Calculated properties

With r²SCAN+rVV10, we obtain for a Hg dopant on a Ga site in indium gallium zinc oxide InGaZnO₄ (space group R3m) (1 in 4) a theoretical width of the largest electronic gap close to E_F of 0.645 eV and a theoretical electronic gap between occupied and empty levels of 0.050 eV. In experiments on undoped InGaZnO4 (R-3m), the band gap is 3.27 eV (powder, optical gap).
Calculations on an As dopant on a P site in xenotime YPO₄ (space group I4₁/amd) (1 in 6) with HSE06@PBE yield a theoretical width of the largest electronic gap close to E_F of 6.818 eV and a theoretical electronic gap between occupied and empty levels of 6.818 eV. Experimentally, undoped YPO4 (I41/amd) has a band gap of 8.1 eV.
With PBE0, we obtain for a neutral Al-on-As antisite (site 1 of 2) in InAl4P3As2 (space group Cm) (30-atom cell) (remark: doubtful: the moment doesn't fit the electron count, so bands are partly filled on this k-mesh) a theoretical width of the largest electronic gap close to E_F of 0.292 eV, a theoretical electronic gap between occupied and empty levels of 0.000 eV, a total magnetic moment per cell of 1 μ_B and a largest on-site spin moment of 0.085 μ_B.
Calculations on neutral Ga on the In site in hexagonal InGaO₃ (30-atom cell) with HSE06@PBE yield a theoretical width of the largest electronic gap close to E_F of 3.051 eV and a theoretical electronic gap between occupied and empty levels of 3.051 eV. As measured, undoped InGaO3 (β-Ga2O3 type, C2/m) has a band gap of 3.3 eV (approximate).
With LDA+U, we obtain for Cd substituting for Al in AlN (space group F-43m) (1 in 27) a theoretical width of the largest electronic gap close to E_F of 2.769 eV and a theoretical electronic gap between occupied and empty levels of 0.000 eV. As measured, undoped AlN (zincblende, F-43m) has a band gap of 5.4 eV (0 K).
With DFT-PBE, we obtain for a Ga dopant on a Ti site in TiSi₂O₆ (space group C222) (1 in 4) a theoretical width of the largest electronic gap close to E_F of 3.912 eV and a theoretical electronic gap between occupied and empty levels of 0.000 eV.
With PBE0, we obtain for a neutral Bi vacancy defect in gallium bismuth selenide Ga₂BiSe₄ (space group P4/nnc) (28-atom cell) (remark: doubtful: the moment doesn't fit the electron count, so bands are partly filled on this k-mesh) a theoretical width of the largest electronic gap close to E_F of 1.685 eV, a theoretical electronic gap between occupied and empty levels of 0.000 eV, a total magnetic moment per cell of 0.500 μ_B and a largest on-site spin moment of 0.073 μ_B.
Calculations on Sn₃GeO₈ (space group Immm) with PBE+D3 yield a theoretical width of the largest electronic gap close to E_F of 0.439 eV and a theoretical electronic gap between occupied and empty levels of 0.439 eV.
Calculations on neutral Hf on the Zr site in hafnium zirconium oxide HfZrO₄ (space group P-4m2) (24-atom cell) with TPSS yield a theoretical width of the largest electronic gap close to E_F of 4.478 eV and a theoretical electronic gap between occupied and empty levels of 4.478 eV.
Calculations on Te substituting for P in Al4PAs2Sb (space group P-42m) (1 in 4) with PBEsol+D3(BJ) yield a theoretical width of the largest electronic gap close to E_F of 0.590 eV and a theoretical electronic gap between occupied and empty levels of 0.000 eV.
Calculations on a neutral Sb vacancy in Ga4SbAs3 (space group P-43m) (32-atom cell) with DFT-HSE06 yield a theoretical width of the largest electronic gap close to E_F of 0.701 eV, a theoretical electronic gap between occupied and empty levels of 0.000 eV, a total magnetic moment per cell of 1 μ_B and a largest on-site spin moment of 0.026 μ_B. Measurements on GaAs0.75Sb0.25 (alloy, F-43m) find a band gap of 1.08 eV (film, 300 K, photoemission).
With DFT-r2SCAN, we obtain for a Hf dopant on a Sc site in NaScSe₂O₆ (space group Pnma) (1 in 4) (remark: doubtful: two programs disagree under PBEsol) a theoretical width of the largest electronic gap close to E_F of 3.037 eV and a theoretical electronic gap between occupied and empty levels of 0.583 eV. Experiment gives undoped NaScSe2O6 (Pnma) an optical gap of 5.5 eV (298 K, UV-vis diffuse reflectance).
Calculations on the hafnium tin sulfide HfSn₃S₈ (space group R-3m) with HSE06@PBE yield a theoretical width of the largest electronic gap close to E_F of 1.547 eV and a theoretical electronic gap between occupied and empty levels of 1.547 eV.
With HSE06@PBE, we obtain for matlockite-type PbFBr a theoretical width of the largest electronic gap close to E_F of 3.427 eV and a theoretical electronic gap between occupied and empty levels of 3.427 eV.
Calculations on LiOH (space group P4/nmm) with DFT (LDA) yield a theoretical width of the largest electronic gap close to E_F of 3.954 eV and a theoretical electronic gap between occupied and empty levels of 3.954 eV.
Calculations on a neutral Sr-on-Mg antisite in Sr2MgWO6 (space group I4/m) (40-atom cell) with HSE06@PBE yield a theoretical width of the largest electronic gap close to E_F of 4.734 eV and a theoretical electronic gap between occupied and empty levels of 4.734 eV. Measurements on undoped Sr2MgWO6 (I4/m) find an optical gap of 3.6 eV (at room temperature, from the onset of optical absorption).
With DFT-PBE, we obtain for neutral Br on the I site (next to 2 Cs and 4 Rb) in Cs₃Rb₂Br₂I₃ (space group I4/mmm) (30-atom cell) a theoretical width of the largest electronic gap close to E_F of 3.489 eV and a theoretical electronic gap between occupied and empty levels of 3.489 eV.
With DFT (LDA), we obtain for Mo₂SSeTe₂ (space group P3m1) a theoretical width of the largest electronic gap close to E_F of 0.465 eV and a theoretical electronic gap between occupied and empty levels of 0.465 eV.
Calculations on Ge₃Si₃N₈ (space group Pm) with DFT-PBE yield a theoretical width of the largest electronic gap close to E_F of 3.492 eV and a theoretical electronic gap between occupied and empty levels of 3.492 eV.
With DFT-HSE06, we obtain for a neutral Bi vacancy defect in sodium bismuth selenide Na₃BiSe₄ (space group I-43m) (32-atom cell) a theoretical width of the largest electronic gap close to E_F of 0.694 eV and a theoretical electronic gap between occupied and empty levels of 0.000 eV.
With DFT-r2SCAN, we obtain for neutral In on the Sc site in yttrium scandium indium nitride YSc₂InN₄ (space group R-3m) (32-atom cell) a theoretical width of the largest electronic gap close to E_F of 1.271 eV and a theoretical electronic gap between occupied and empty levels of 1.271 eV.
With DFT-PBE, we obtain for a free-standing 2D crystal of TiSn₃S₇Se a theoretical width of the largest electronic gap close to E_F of 0.527 eV and a theoretical electronic gap between occupied and empty levels of 0.527 eV.
With AM05, we obtain for a B dopant on a C site in magnesite (MgCO₃) (space group R-3c) (25% B) a theoretical width of the largest electronic gap close to E_F of 4.525 eV and a theoretical electronic gap between occupied and empty levels of 0.000 eV.
With DFT (LDA), we obtain for a neutral Na vacancy in Na3OCl (space group Pm-3m) (35-atom cell) a theoretical width of the largest electronic gap close to E_F of 2.314 eV and a theoretical electronic gap between occupied and empty levels of 0.000 eV.